Sc-Hf-Pt compound ScHfPt [Pnma] / DFT (r2SCAN) / energy above the convex hull: 0.0 meV/atom / atomisation energy per atom: 6.36 eV atom⁻¹ / electronic DOS g(E_F): 0.55 per eV per atom / band value of the electronic specific heat coefficient: 3.90 mJ/(mol K²) / density: 11.32 g/cm3 / energy of formation including the spin-orbit interaction: -1.013 eV atom⁻¹
Y-Ni-Al compound Y2Ni2Al3 [C2/m] / DFT (r2SCAN) / energy above the convex hull: 34 meV/atom / atomisation energy per atom: 4.66 eV atom⁻¹ / electronic DOS g(E_F): 0.63 per eV per atom / band value of the electronic specific heat coefficient: 10.29 mJ/(mol K²) / density: 4.97 g/cm3
W-Pd-Cu compound WPd6Cu5 [Cmmm] / DFT (r2SCAN) / energy above the convex hull: 38 meV/atom / atomisation energy per atom: 4.41 eV atom⁻¹ / electronic DOS g(E_F): 0.46 per eV per atom / band value of the electronic specific heat coefficient: 13.1 mJ/(mol K²) / density: 11.61 g/cm3 / energy of formation including the spin-orbit interaction: -0.073 eV atom⁻¹
zirconium titanium cobalt nitride (Zr2Ti4Co3N3) [C2/c] / DFT (r2SCAN) / energy above the convex hull: 87 meV/atom / atomisation energy per atom: 5.98 eV atom⁻¹ / electronic DOS g(E_F): 0.49 per eV per atom / band value of the electronic specific heat coefficient: 13.9 mJ/(mol K²) / density: 6.58 g/cm3
barium bismuth arsenide (BaBiAs) [C2/m] / r2SCAN+rVV10 / energy above the convex hull: 87 meV/atom / atomisation energy per atom: 3.44 eV atom⁻¹ / electronic DOS g(E_F): 0.21 per eV per atom / band value of the electronic specific heat coefficient: 1.50 mJ/(mol K²) / density: 6.60 g/cm3 / energy of formation including the spin-orbit interaction: -0.828 eV atom⁻¹
Na-Hg compound Na3Hg2 [P42/mnm] / DFT (r2SCAN) / energy above the convex hull: 0.0 meV/atom / atomisation energy per atom: 1.06 eV atom⁻¹ / electronic DOS g(E_F): 0.35 per eV per atom / band value of the electronic specific heat coefficient: 4.10 mJ/(mol K²) / density: 5.68 g/cm3 / energy of formation including the spin-orbit interaction: -0.256 eV atom⁻¹; vs experiment: density 5.66 g/cm³ (Na3Hg2 type, X-ray density from lattice parameters), formation enthalpy -94.12 kJ/mol (powder, calorimetry)
La-Ni-Rh-Pt compound La3Ni2Rh6Pt [R-3m] / DFT (r2SCAN) / energy above the convex hull: 0.0 meV/atom / atomisation energy per atom: 5.57 eV atom⁻¹ / electronic DOS g(E_F): 0.59 per eV per atom / band value of the electronic specific heat coefficient: 16.8 mJ/(mol K²) / density: 10.63 g/cm3 / energy of formation including the spin-orbit interaction: -0.618 eV atom⁻¹
Ca2SnSbN [P4/mmm] / DFT (r2SCAN) / energy above the convex hull: 123 meV/atom / atomisation energy per atom: 3.72 eV atom⁻¹ / electronic DOS g(E_F): 0.21 per eV per atom / band value of the electronic specific heat coefficient: 2.50 mJ/(mol K²) / density: 4.96 g/cm3 / energy of formation including the spin-orbit interaction: -0.762 eV atom⁻¹